{"compound": "La2Ir4InGa3", "space_group": "P-4m2", "method": "r2SCAN meta-GGA", "reflectivity at 450 nm [%]": 55, "reflectivity at 550 nm [%]": 54, "reflectivity at 633 nm [%]": 55, "reflectivity at 650 nm [%]": 54}
{"compound": "La₂Be₂GeO₇", "space_group": "P4̄2₁m", "method": "HSE06 hybrid DFT", "average volume per atom [Å^3/atom]": 12, "experimental value": "volume = 12.26 Å³/atom (diffraction)"}